DFT results

tetragonal Pt₄Si (I4/m) was studied in r2SCAN, where its Fermi-level density of states g(EF) in the presence of SOC equals 0.54 per eV per atom and its SOC-corrected cohesive energy equals 5.38 eV atom⁻¹. monoclinic Rh₂Cu (C2/m) was studied in r2SCAN, where its unscreened plasma frequency equals 4.20 eV, its root-mean-square Fermi velocity equals 2.93 ×10⁵ m/s, its λ × ρ0 equals 9.25 ×10⁻¹⁶ Ω m², its minimum plasma frequency equals 3.23 eV, its maximum Drude plasma frequency equals 5.26 eV and its resistivity × MFP along the best axis equals 6.49 ×10⁻¹⁶ Ω m². Fr2Hf(BO3)2 (R-3m) was studied in r2SCAN, where its DOS effective mass md* of the conduction band equals 0.47 m0, its Nc at room temperature equals 8.1e+18 cm⁻³, its energy difference between the first and second conduction bands equals 1.40 eV, its hole eff. mass equals 2.0 m0, its valence band DOS mass equals 3.5 m0 and its valence band effective density of states Nv at room temperature equals 1.7e+20 cm⁻³. The (110) surface of CaZn2 (Imma) (ending in Zn over Ca) was studied in r2SCAN, where its outward displacement of the outermost Zn atoms relative to the slab centre equals -0.27 Å. Within PET-OMAD-S+D3(BJ) (machine-learned potential), LiAgGa2Te4 (I-42m) is found to have a min. optical phonon freq. at Γ (imag. as negative) of 42.32 1/cm. cubic WAl₁₂ (Im3̄) was studied in r2SCAN, where its enthalpy of formation equals -0.07 eV atom⁻¹. Within r2SCAN, tetragonal Zr₂Ag (I4/mmm) is found to have a vibrational Helmholtz free energy at 50 K of 23 meV per atom, a vibrational Helmholtz free energy at 100 K of 18 meV per atom, a vibrational Helmholtz free energy at 200 K of -6 meV per atom, a vibrational Helmholtz free energy at 298 K of -42 meV per atom, a vibrational Helmholtz free energy at 600 K of -195 meV per atom and a vibrational Helmholtz free energy at 1000 K of -457 meV per atom. Within HSE06, PtTe (P63/mmc) is found to have a computed energy gap of 0.00 eV. In the lab, PtTe (R-3m) shows a band gap of 0 eV (a metal, no gap). Within r2SCAN, monoclinic Ti₄Nb₂Sn₃C₃ (C2/c) is found to have an enthalpy of formation of -0.70 eV atom⁻¹. Within HSE06, tetragonal CsRbCa₂Sb₂ (P4mm) (using the CsRbCa₂Bi₂ cell parameters) is found to have a computed minimum direct band gap of 2.091 eV and a directionally averaged hole effective mass (harmonic mean) of 2.130 m0. monoclinic Ba₆BiSb₂As (P2₁/c) was studied in r²SCAN+rVV10, where its electron effective mass at 6° from [101̄] equals 0.25 m0 and its me* perpendicular to that axis equals 0.29 m0. rhombohedral PaOAt₂ (R3m) was studied in r²SCAN+rVV10, where its CBM effective mass equals 0.45 m0. Within MS2, SrMgAg2 (P63/mmc) is found to have an enthalpy of formation of -0.20 eV atom⁻¹. trigonal Pd₄Pt₇Cu (P3̄m1) was studied in r2SCAN, where its DOS at the Fermi level equals 1.59 per eV per atom. trigonal NiTiTeO₆ (P3̄1c) was studied in r²SCAN+U, where its enthalpy of formation equals -1.86 eV atom⁻¹. A freestanding sheet of rhombohedral CaTlSCl (R3m) (layer number N = 1) was studied in HSE06+BSE, where its ground-state direct-exciton binding energy equals 1.277 eV and its excitation energy of the lowest-lying bright excitonic state equals 2.718 eV.